Calculated properties

hexagonal Au2FeZr6 [P-62m] by r2SCAN → electronic density of states at the Fermi level N(E_F) 1.04 per eV per atom
orthorhombic Hf2NiRh5 [Pbam] by r2SCAN → Im ε_inter at ħω = 3 eV 24, Im ε_inter at ħω = 5 eV 10
trigonal TeZn [P-3m1] by r2SCAN+rVV10 → formation energy -0.4 eV atom⁻¹ [expt.: TeZn (F-43m): formation enthalpy -119.3 kJ/mol (298 K)]
Sc2RhGa [P4/mmm] by r2SCAN → reflectivity at 450 nm 43 %, reflectivity at 550 nm 44 %, reflectivity at 633 nm 50 %, reflectivity at 650 nm 51 %
rhombohedral CeCoF6 [R-3m] by r2SCAN+U → nearest-neighbour bond length d(Co–F) 2.02 Å, nearest-neighbour bond length d(Ce–F) 2.17 Å
Ca2SmRh [P3m1] by r2SCAN, from the optical spectrum → Drude plasma frequency 2.27 eV
tetragonal AsRh2SiSr [I4mm] by PET-OMAD-S (machine-learned potential) → formation energy -0.9 eV atom⁻¹
rhombohedral Mg2NPb [R-3m] by r2SCAN → electrical resistivity due to phonon scattering at room temperature in the direction of highest conductivity, calculated with r²SCAN 19.30 μΩ·cm, resistivity anisotropy ρ_max/ρ_min (r2SCAN) 7.43, r2SCAN electron-phonon resistivity at 77 K in the Ziman approximation 6.12 μΩ·cm, r2SCAN relative temperature coefficient of the electron-phonon resistivity, d(ln ρ)/dT, at room temperature 0.345 % per K, r2SCAN Drude scattering time τ at room temperature 5.1 fs, r2SCAN plasma frequency 5.97 eV
tetragonal HfMg3Y2 [P4/mmm] by PBEsol → lowest zone-center optical phonon frequency (negative if imaginary) 77.31 cm^-1, phonon resistivity ρ_ph perpendicular to c at room temperature 92.88 μΩ·cm, e-ph resistivity at room temperature (I ∥ c) 90.26 μΩ·cm, λ_ep 0.515, electronic mean free path at room temperature 2.357 nm
tetragonal Ba2BiK2Sb [P4mm] by BLYP → cell volume per atom 55 Å^3/atom
rhombohedral C5Nb2Ta2Ti [R3m], at 8 GPa by PBEsol → density of states N(E) averaged over approximately E_F ± 0.2 eV 0.299 states/eV per atom
Ti6Sb2O [P-3m1] by PBEsol → bulk modulus B_0 144 GPa
hexagonal Pt5Sc [P-62m] by r2SCAN → cell volume per atom 16 Å^3/atom
tetragonal NiPt2Zn [P4/mmm] by PET-OMat-S (machine-learned potential) → shear modulus (VRH average) 65.28 GPa, Hill-averaged Young's modulus 176.1 GPa, single-crystal elastic constant C11 266.0 GPa, single-crystal elastic constant C12 162.3 GPa, single-crystal elastic constant C13 169.0 GPa, single-crystal elastic constant C33 220.2 GPa
tetragonal BiCdIO2 [P4mm], (100) face by r2SCAN+D4 (remark: perhaps lowered by a distortion) → specific surface energy 0.5 J/m2
rhombohedral AlGaIn2P4 [R3m] by HSE06 → calculated direct gap E_g,dir 1.788 eV
tetragonal Cs4LiO2RbSe [P4/mmm] by r2SCAN → electron effective mass 0.40 m0
monoclinic Cu2S4SiZn [Pc], Zn_Cu, site 2a at 0.25 0.33 0.75 by r2SCAN with HSE06 band edges (remark: further charges may be stable) → trap level E_t − E_v (−/+) 2.55 eV, trap depth E_c − E_t (−/+) 0.51 eV
orthorhombic Al3CoNi [Imm2], +1% biaxial strain in the (100) plane by r2SCAN → cell volume per atom 13 Å^3/atom
triclinic Ag7AuPd4 [P1], (-121) face by r2SCAN+rVV10 → specific surface energy 1.4 J/m2
orthorhombic SSi2 [Cmcm], at 2 GPa by vdW-DF-C09 → lowest zone-center optical phonon frequency (negative if imaginary) 51.35 cm^-1
orthorhombic Al9Cu4Y11 [Cmmm] by r2SCAN → number of electrons in occupied 4d states per Y atom 2.2, occupied Y 4d band centre relative to E_F -2.01 eV, number of electrons in occupied 3d states per Cu atom 9.6, occupied Cu 3d band centre relative to E_F -3.59 eV, number of electrons in occupied 3p states per Al atom 2.3, occupied Al 3p band centre relative to E_F -2.12 eV
Rh [P63/mmc] by HSE06 → density of states N(E) averaged over approximately E_F ± 0.2 eV 1.099 states/eV per atom, mean magnitude of the group velocity on the Fermi surface 4.758 10⁵ m/s
orthorhombic Ag5CaGa2 [Immm] by r2SCAN → cell volume per atom 20 Å^3/atom
YMg2Si2 [P4/mmm] by r2SCAN → Im ε_inter at ħω = 0.5 eV 36, Im ε_inter at ħω = 0.75 eV 26, Im ε_inter at ħω = 1 eV 22, Im ε_inter at ħω = 1.25 eV 16, Im ε_inter at ħω = 1.5 eV 15, Im ε_inter at ħω = 2 eV 19
hexagonal AgLaPd [P-62m] by r2SCAN → ⟨ε_2^inter⟩ (800–2500 nm) 36
monoclinic Ga2N4Sr3 [C2/c], electrons as charge carriers by HSE06 + spin-orbit coupling → Seebeck coefficient S at T = 600 K and doping concentration 1e+18 cm⁻³ -408 μV K⁻¹, Seebeck coefficient S at T = 600 K and doping concentration 1e+19 cm⁻³ -217 μV K⁻¹, Seebeck coefficient S at T = 600 K and doping concentration 1e+20 cm⁻³ -75 μV K⁻¹
triclinic B2CO6Sb [P1] by r2SCAN+rVV10 → cell volume per atom 13 Å^3/atom
monoclinic CsKLi2O2 [Cm] by N12 → formation energy -1.3 eV atom⁻¹
orthorhombic Ca2Pb [Pnma] by HSE06 → calculated minimum direct energy gap 0.36 eV, calculated E_g^SOC 0.21 eV, calculated minimum direct band gap with spin-orbit coupling 0.21 eV [expt.: band gap 0.46 eV (temperature dependence of resistivity)]
MgPd5S [P4/mmm] by r2SCAN → number of electrons in occupied 4d states per Pd atom 9.3, occupied Pd 4d band centre relative to E_F -2.91 eV, number of electrons in occupied 3p states per S atom 4.3, occupied S 3p band centre relative to E_F -6.17 eV
tetragonal B4Ir4Sc [P4_2/nmc] by r2SCAN → unscreened free-electron (Drude) plasma energy 3.82 eV, smallest principal value of unscreened ħω_p 2.73 eV, solar-weighted absorptance of an optically thick sample 45 %, visible light transmittance of a 10 nm film 20 %, width of the hyperbolic frequency range 0.00 eV, ⟨ε_2^inter⟩ (800–2500 nm) 25